Calculated properties

Q: What does r²SCAN give for B2 MgAu (space group Pm-3m)?
A: The room-temperature resistivity is 6 μΩ-cm.

Q: What does r2SCAN+U give for Mn<sub>2</sub>FeReO<sub>8</sub> (space group P2)?
A: The largest site-resolved magnetic moment is 3.88 μB, the J<sub>s</sub> is 0.28 T and the absolute spin polarisation at the Fermi level is 100 %.

Q: What does r2SCAN with independent particles and r2SCAN's gap, where absorption reaches 1 per μm give for cubic strontium germanate (remark: by direct transitions alone, 0.79 eV above the indirect gap)?
A: The absorption onset (α = 1 μm⁻¹) is 1.74 eV.

Task: estimate the HSE result for CsInP<sub>2</sub> (space group C222<sub>1</sub>).
Answer: calculated smallest valence-to-conduction band separation at the same k-point 2.58 eV

Q: What does r²SCAN give for WMnB (space group Pnma)?
A: The calculated band gap is 0.0 eV.

Task: estimate the GGA-PBEsol result for the (001) surface of NbSeBr (space group F-43m) (5.2 Å film).
Answer: E<sub>vac</sub> − E<sub>F</sub> 4.6 eV

Task: estimate the r2SCAN, of the electrons alone, at long wavelengths result for KNaB2O4 (space group R3).
Answer: optical index n 1.530 and optical anisotropy Δn 0.103

Task: estimate the r²SCAN result for antiperovskite Y<sub>3</sub>AlC (remark: only rough, in a semimetal).
Answer: principal plasma energy ratio ħω_p,mid/ħω_p,max 1

Q: What does r2SCAN+U+rVV10 give for monoclinic TiCrF5 (space group C2/c)?
A: The crystal density is 3.60 g cm⁻³.

Measurements on BAs (F-43m) find a volume of 13.63 Å³/atom (diffraction).
Q: What does GFN1-xTB (tight binding) give for cubic boron arsenide?
A: The V/N is 13 Å^3/atom.

Q: What does r2SCAN+rVV10 give for Ga4Te7Cl2 (space group P2/m)?
A: The electron band mass is 0.34 m_0.

Q: What does GGA-PBEsol give for B2 Mo<sub>0.5</sub>W<sub>0.5</sub>?
A: The V/N is 16 Å^3/atom.

Q: What does RPBE against the same mixture give for Li2CaF4 (space group I4/mmm) (compare: mixture)?
A: The RPBE reaction energy for formation from the competing phases is 21 meV atom⁻¹.

Q: What does r2SCAN, from the Fermi surface give for LiMgIn (space group Pnma)?
A: The mean intraband plasma frequency is 4.09 eV.

Q: What does r2SCAN+U give for CuCrF<sub>6</sub> (space group P-31c)?
A: The V/N is 11 Å^3/atom.

Task: estimate the r2SCAN+rVV10 result for KHgBi (space group P6<sub>3</sub>/mmc).
Answer: net magnetization 0.0 Bohr magnetons per atom

Task: estimate the r²SCAN result for MnSiB (space group Cmcm) (no spin).
Answer: heat of formation 0.0 eV atom⁻¹

Q: What does r²SCAN give for ordered Zr<sub>0.5</sub>Ti<sub>0.5</sub>N (space group P-6m2)?
A: The room-temperature resistivity is 21 μΩ-cm.

Q: What does r²SCAN give for NH<sub>4</sub>La(SO<sub>4</sub>)<sub>2</sub> (ammonium lanthanum sulfate) (space group P2<sub>1</sub>/m)?
A: The heat of formation is -1.7 eV atom⁻¹.

Q: What does PBEsol+DMFT at 600 K give for double perovskite barium manganese tungstate?
A: The percentage of magnetic-ion-derived states at the poorer edge of the DMFT gap E<sub>g</sub>, reported as 0 if E<sub>g</sub> is zero or set by a wide band is 2 % and the average long-lived magnetic moment of the Mn atoms from DMFT is 4.8 μB.

Q: What does r2SCAN, from the optical spectrum give for LiMgGa (space group P-3m1)?
A: The ħω_p (Drude) is 4.61 eV.

Experiment gives unstrained Ag3Sn (Pmmn) a band gap of 0 eV (a metal, no gap).
Q: What does PBE+D3 give for orthorhombic Ag<sub>3</sub>Sn (+1.5% biaxial strain in the (001) plane, other dimensions held)?
A: The calculated band gap is 0.0 eV.

Q: What does r²SCAN give for PbICl<sub>3</sub> (space group C2/m)?
A: The ion-clamped dielectric constant is 4.35.

Task: estimate the r²SCAN result for LiCrF4 (space group P3).
Answer: crystal density 3.58 g cm⁻³, ΔE vs. competing phases 45 meV atom⁻¹ and E<sub>coh</sub> per atom 4.53 eV atom⁻¹